HfGeO4 in C2/m, at the lattice parameters of TiGeO4 | evGW0@r²SCAN | theoretical band gap: 6.3 eV
ScGeSe in P4/nmm | HSE06 | theoretical band gap: 0.0 eV
BaCuSb in P63/mmc, (10-10) in-plane biaxial strain of +0.5% | HSE06 (remark: doubtful: the gap is so narrow that the bands may be crossed or inverted) | theoretical band gap: 0.1 eV
Sr2ZnP2 in Cmc21 | HSE06 | theoretical band gap: 1.5 eV
C10H10N8Ni in P-1 | HSE06 | theoretical band gap: 3.6 eV
GaAl3N4 in Cm, (001) in-plane biaxial strain of -1.5% | ωB97X | theoretical band gap: 10.3 eV [experiment: GaAl3N4 (alloy, P63mc): band gap 5.2 eV (film, doped, 295 K, photoluminescence)]
Sr3La2Sb4 in Pc | r2SCAN | theoretical band gap: 0.6 eV
SrAgP in P63/mmc | HSE06 | theoretical band gap: 0.9 eV
KAgMgCl6 in C2 | HSE06 | theoretical band gap: 1.2 eV
VCo2Ga in P4/mmm, P4/mmm order with 67% unlike pairs | BEEF-vdW | theoretical band gap: 0.0 eV
Pb3Sn2S2Se3 in R3m, -1% biaxial strain in the (11-20) plane | HSE06 | theoretical band gap: 0.2 eV
GaAlAs2Sb4 in Cm | HSE06 | theoretical band gap: 0.0 eV
BiInO3 in R3c, (11-20) face, d_slab = 11.7 Å | r2SCAN | theoretical band gap: 2.8 eV
tetragonal Tb2Ge2O7 | HSE06 (remark: 4f levels left out) | theoretical band gap: 5.8 eV
RbSeBr3 in P1 | HSE06 | theoretical band gap: 2.7 eV
Cs3RbSe2 in P-4m2 | r²SCAN+D3(BJ) | theoretical band gap: 2.1 eV
CuFeI2Br2 in P1 | r²SCAN+U+rVV10 | theoretical band gap: 0.9 eV
Hf2Ir2Co2InGa in P-4m2, P-4m2 configuration, 33% heteroatomic pairs | r2SCAN | theoretical band gap: 0.0 eV
MgNi2P2 in Fmmm | LDA | theoretical band gap: 0.0 eV
Sr3ThTe7 in Imm2 | r²SCAN+rVV10 | theoretical band gap: 0.0 eV
La2CuGeN in P21/m | HSE06 | theoretical band gap: 0.0 eV
Mg2CuAu4Sn in R-3m | r2SCAN | theoretical band gap: 0.0 eV
ZnAg3 in Pmmm, on the lattice of MgAg3 | HSE06 | theoretical band gap: 0.0 eV
Ba2V4Te3O18 in C2/c | HSE06 | theoretical band gap: 4.2 eV